DFT results

At the DFT-HSE06 level, Cs3NaW2O8 (P-3m1) shows a calculated smallest direct gap of 6.56 eV, a calculated density of 5.11 g/cm³ and an E_hull (compound itself excluded from the hull) of 7 meV per atom.
According to DFT-HSE06, rubidium cobalt trichloride (#221) has a calculated smallest direct gap of 3.97 eV and a calculated density of 3.42 g/cm³.
According to DFT-PBE, orthorhombic caustic soda has a calculated smallest direct gap of 2.83 eV.
According to DFT-HSE06, K₂HgTiO₄ (#38) has a calculated smallest direct gap of 3.03 eV.
At the r2SCAN+U level, RbMoTeF₅ (#2) shows a calculated smallest direct gap of 1.30 eV.
According to PBE0, NaMgAlF₆ (#150) has a calculated smallest direct gap of 10.36 eV, a calculated density of 3.10 g/cm³ and an E_hull (compound itself excluded from the hull) of 25 meV per atom.
At the DFT-HSE06 level, AuGaGeSe₄ (#82) shows a calculated smallest direct gap of 1.60 eV.
According to r2SCANh, titanium(II) bromide (#164) has a calculated smallest direct gap of 2.33 eV and a calculated density of 4.07 g/cm³. Experimentally, TiBr2 (P-3m1) has a density of 4.66 g/cm³ (CdI2 type, X-ray diffraction).
According to DFT-r2SCAN, K₃AgCl₄ (#160) has a calculated smallest direct gap of 3.60 eV.
According to r2SCAN0, Li₂CaMgF₆ (#146) has a calculated smallest direct gap of 11.19 eV, a calculated density of 2.95 g/cm³ and an E_hull (compound itself excluded from the hull) of 61 meV per atom.
At the DFT-HSE06 level, AgP4I (P-1) shows a calculated smallest direct gap of 1.05 eV.
At the DFT-r2SCAN level, Be₂PtSe₃ (#131) shows a calculated smallest direct gap of 1.47 eV.
At the DFT-HSE06 level, silicon(IV) oxide (#36) shows a calculated smallest direct gap of 7.72 eV. In the lab, SiO2 (P42/mnm) shows an optical gap of 8.75 eV (single crystal, 290 K, optical absorption threshold).
According to DFT-HSE06, Nowotny–Juza lithium zinc arsenide has a calculated smallest direct gap of 1.52 eV. When LiZnAs (F-43m) is measured, the band gap is 1.5 eV (direct).
According to DFT-HSE06, ZnGa2SiN4 (I-42m) has a calculated smallest direct gap of 3.95 eV.
According to DFT-HSE06, tantalum(V) bromide (#12) has a calculated smallest direct gap of 3.00 eV.
At the r2SCAN+U level, RaLa₂CoO₅ (#71) shows a calculated smallest direct gap of 2.52 eV.
At the DFT-HSE06 level, YZn₃N₃ (#166) shows a calculated smallest direct gap of 1.79 eV, a calculated density of 6.29 g/cm³ and an E_hull (compound itself excluded from the hull) of 11 meV per atom.
According to DFT-HSE06, BaTiTeO₆ (#149) has a calculated smallest direct gap of 4.24 eV, a calculated density of 5.01 g/cm³ and an E_hull (compound itself excluded from the hull) of -45 meV per atom.
At the r2SCANh level, Na₂TiO₃ (#36) shows a calculated smallest direct gap of 5.66 eV, a calculated density of 2.74 g/cm³ and an E_hull (compound itself excluded from the hull) of 36 meV per atom. Experimentally, Na2TiO3 (phase not stated) has a density of 3.19 g/cm³.
At the DFT-HSE06 level, Rb2SnO2F2 (I4/mmm) shows a calculated smallest direct gap of 3.77 eV.
At the DFT-HSE06 level, Ti₂Ir₂ZnSn₂ (#115) shows a calculated smallest direct gap of 1.08 eV.
According to DFT-r2SCAN, Tl3Ta3O6(BO3)2 (P-62m) has a calculated smallest direct gap of 2.92 eV.
At the r2SCAN+rVV10 level, strontium dihydroxide (#164) shows a calculated smallest direct gap of 4.42 eV.